First-principles data

According to r²SCAN+U, Li2PuMo2O10 (space group P-1, No. 2) has an electron occupation of the 2p subshell per oxygen atom of 4.6 and an occupied O 2p band centre relative to the VBM of -2.00 eV.

According to r²SCAN+U+rVV10, AcFe2Cl8 (space group P-1) has an energy above the hull (EAH) of 81 meV atom⁻¹, a volumetric mass density of 3.49 g/cm3 and a formation energy with SOC of -1.678 eV/atom.

Measurements on unstrained AgInO2 (3-layer polytype, R-3m) find a smallest direct gap of 3.0 eV (powder, diffuse reflectance). According to LDA (VWN), 3R-silver indium oxide (-3% biaxial strain in the (11-20) plane) has a calculated E_g (direct) of 1.179 eV.

According to DFT (r2SCAN), Cu2BeSiSe4 (space group I-42m, No. 121) has a volume of 19.7 Å3/atom.

According to hybrid DFT (HSE06), Sr2NaAuO4 (space group P4/mmm, No. 123) has a calculated band gap of 3.17 eV.

At the DFT (PBEsol) level, a neutral Ga-on-In antisite defect (GaIn) in ordered Sc0.25In0.25Ga0.5N (space group R-3m, No. 166) (32-atom cell) shows a calculated largest energy gap near the Fermi level of 1.365 eV and a calculated gap between the highest occupied and lowest unoccupied levels of 1.365 eV.

According to DFT (r2SCAN), Cr3GaC (space group Pm-3m, No. 221) has a color coordinate L* of 76, an a* of 1, a CIELAB b* (+ yellow, − blue) of 1 and a C*_ab of 2.

At the r²SCAN+rVV10 level, ordered Mg0.25Cd0.5Zn0.25Te (space group I-4, No. 82) shows a Mg RMS displacement per axis at 0 K of 0.063 Å, a Cd RMS displacement per axis at 0 K of 0.048 Å, a Zn RMS displacement per axis at 0 K of 0.052 Å and a Te RMS displacement per axis at 0 K of 0.042 Å.

According to DFT (r2SCAN), K3Cr11S18 (space group C2/m, No. 12) (at 300 K) has an a-axis lattice thermal conductivity of 2.9 W/m·K, a lattice thermal conductivity along the b axis of 8.9 W/m·K and a lattice thermal conductivity along the c axis of 2.4 W/m·K.

At the DFT (r2SCAN) level, HoPt3 (space group Pm-3m, No. 221) shows a density of states at the Fermi energy of 0.72 per eV per atom.

According to r²SCAN+rVV10, C8H13ClN2O4Pd (space group P2_1/m, No. 11) has an E_f of -0.08 eV/atom.

At the DFT (r2SCAN) level, Hf6MnZn5 (space group Immm, No. 71) shows a shear modulus of 61.5 GPa, a Young's modulus E of 160 GPa, a Poisson's ratio σ of 0.30, a volumetric mass density of 11.6 g/cm3, a bulk modulus of 133 GPa and a universal elastic anisotropy (A_U) of 1.2.